First-principles data

* LiBiO2 in Pccm, no. 49: DFT-r2SCAN density 7.17 g/cm³, energy above competing phases 6 meV/atom, cohesive energy 3.98 eV/atom
* LiNbO3-type PbZnO3: r2SCAN+rVV10 density 8.81 g/cm³, energy above competing phases 1 meV/atom, cohesive energy 3.95 eV/atom
* ThCoP in P-6m2, no. 187: DFT-r2SCAN density 9.87 g/cm³, energy above competing phases 96 meV/atom, cohesive energy 5.75 eV/atom, states at Fermi level 0.66 per eV per atom
* YNi2GeP in I4mm, no. 107: DFT-r2SCAN phonon-limited resistivity at 300 K along the best direction 11.20 μΩ cm, ratio of the highest to the lowest resistivity by direction 2.04, phonon-limited resistivity at 77 K by Ziman's formula in r2SCAN 2.44 μΩ cm, rise of the phonon-limited resistivity with temperature at 300 K in r2SCAN 0.37 % per K, Drude lifetime of the electrons at 300 K in r2SCAN 12.8 fs, plasma energy in r2SCAN 4.74 eV
* InCuGa2O4 in P-6m2, neutral O vacancy (next to 3 Ga and 1 In), 32-atom cell, from the pure elements: MACE-MPA-0 (machine-learned potential) formation energy 4.3 eV
* VCo2 in Pnma, no. 62: DFT-PBEsol density 8.69 g/cm³, states at Fermi level 1.05 per eV per atom
* CaNiSi in Pnma, no. 62, NM calculation: r2SCAN+rVV10 density 3.70 g/cm³, cohesive energy 4.54 eV/atom, states at Fermi level 0.457 per eV per atom
* rutile SnO2 in P4_2/mnm, no. 136, uniaxial [001] strain of -1%: PET-MAD-S 1.6 (machine-learned potential) lowest optical phonon at the zone centre (negative if imaginary) 104.2 cm⁻¹, mean lattice thermal conductivity at 300 K 44.30 W/(m K), lattice thermal conductivity across the c axis at 300 K 36.53 W/(m K), lattice thermal conductivity along the c axis at 300 K 59.82 W/(m K), mean lattice thermal conductivity at 300 K with a single isotope of each element 47.06 W/(m K); vs experimental value: unstrained SnO2 (P42/mnm): thermal conductivity = 30.3 W/(m K) (ceramic, 311 K, 98% SnO2, bulk density 6.62 g/cm3), thermal conductivity = 98 W/(m K) (along c, 300 K); unstrained SnO2 (rutile, P42/mnm): thermal conductivity = 55 W/(m K) (in the basal plane)
* filled skutterudite BaRu4Sb12: a learned potential, quasi-harmonic to first order, on a structure that the potential relaxed and DFT didn't mean linear thermal expansion at 300 K by a learned potential 8.6 10⁻⁶/K, mean linear thermal expansion from 300 to 1000 K by a learned potential 8.9 10⁻⁶/K, mean Grüneisen parameter at 300 K by a learned potential 1.60, thermal pressure coefficient at 300 K by a learned potential 2.68 MPa/K, thermal expansion along a at 300 K by a learned potential 8.6 10⁻⁶/K, thermal expansion along b at 300 K by a learned potential 8.6 10⁻⁶/K
* Ti2NbAl in Fm-3m: DFT-r2SCAN (remark: the magnetic order is undecided) largest atomic moment 0.20 μB, magnetisation 0.00 T, size of the spin polarisation at Fermi level 0.0 %, lead of parallel spins over the best other order 0.0 meV per magnetic atom
* BH2 in I4_1, no. 80, (100)-oriented surface: r2SCAN+rVV10 surface ionization energy 6.8 eV
* TaMoSe4 in Cm, sheet, 2 layers: DFT-PBEsol (remark: doubtful: it includes the strain energy of another functional's geometry) cleavage energy 0.1 J/m2
* KBe2F5 in P31m, no. 157: r2SCAN+rVV10 volume 12 Å³/atom
* wurtzite MgO in P6_3mc, no. 186, in the unit cell of ZnO: DFT-PBEsol mean electron effective mass 0.34 m_e
* TiSe2 in I41/amd: DFT-r2SCAN volume 23 Å³/atom; vs experimental value: TiSe2 (P-3m1): volume = 21.60 Å³/atom (diffraction)
* SnO in Pmn2_1, no. 31, two-dimensional crystal, 3-layer stack: rev-vdW-DF2 cleavage energy 0.3 J/m2
* NaAsSeS in Cc: r2SCAN+rVV10 density 3.58 g/cm³, energy above competing phases -14 meV/atom, cohesive energy 3.19 eV/atom
* cubic ZnTe: bond-order (force field) volume 27 Å³/atom; vs experimental value: volume = 28.22 Å³/atom (diffraction)
* MgO2 in Pnnm, no. 58: r2SCAN+rVV10 density 3.28 g/cm³, energy above competing phases 138 meV/atom, cohesive energy 4.41 eV/atom; vs experimental value: MgO2 (Pa-3): density = 3.3 g/cm³, cohesive energy = 303.6 kcal/mol (single crystal, atomization enthalpy at 298.15 K)
* Rb2LaLuO4 in P2/m, no. 10: DFT-r2SCAN density 6.32 g/cm³, energy above competing phases 30 meV/atom, cohesive energy 5.48 eV/atom
* MoTeSe in P-3m1, no. 164: r2SCAN+D4 mean electron effective mass 0.67 m_e
* ZrTiSi4 in Amm2, no. 38, -3.6% (100) biaxial strain: DFT (LDA) lattice constant a 3.669 Å, lattice constant b 3.443 Å, lattice constant c 13.45 Å, density 4.914 g/cm³, mean distance to the nearest neighbour 2.502 Å, shortest distance from Si to its first shell of neighbours 2.397 Å
* Sc2SF2 in P-3m1, no. 164: DFT-PBEsol volume 14 Å³/atom
* MgSO4 in I-4, no. 82: DFT (LDA) volume 16 Å³/atom; vs experimental value: MgSO4 (Pnma): volume = 11.30 Å³/atom (4 K, diffraction)
* WMo3Se8 in Pmm2, no. 25: rev-vdW-DF2 computed widest gap near the Fermi level 0.826 eV, computed gap between filled and empty levels 0.826 eV
* PtCuBe2 in Fm-3m, no. 225: DFT-PBE density 10.66 g/cm³, energy above competing phases -9 meV/atom, cohesive energy 4.59 eV/atom, states at Fermi level 0.31 per eV per atom
* BaIrP in P2_13, no. 198: r2SCAN+rVV10 volume 23 Å³/atom
* CeCdF6 in P2_1/m, no. 11: PET-OMat, harmonic (on a structure that the potential relaxed and DFT didn't) lowest optical phonon at Γ (negative if imaginary) by a learned potential 66 cm⁻¹, highest phonon at Γ without the LO shift by a learned potential 497 cm⁻¹, lowest phonon among the waves that double the cell (negative if imaginary) by a learned potential 42 cm⁻¹, most imaginary phonon (negative, or 0 if there is none) by a learned potential 0 cm⁻¹, top of the phonon spectrum by a learned potential 512 cm⁻¹, mean phonon frequency by a learned potential 215 cm⁻¹
* La2H5 in I41/amd: DFT-r2SCAN density 5.30 g/cm³, energy above competing phases -7 meV/atom, cohesive energy 3.51 eV/atom, states at Fermi level 0.17 per eV per atom
* MgZn in Pm-3m, no. 221: DFT-r2SCAN formation energy -0.1 eV/atom; vs experimental value: MgZn (phase not stated): formation enthalpy = -17.6 kJ/mol
* anti-CdCl2-type Cs2O, under 3 GPa pressure: DFT (LDA) hole mass (harmonic mean over directions) 1.058 m_e
* Mg2BeP2 in P63/mmc: DFT-r2SCAN formation energy -0.6 eV/atom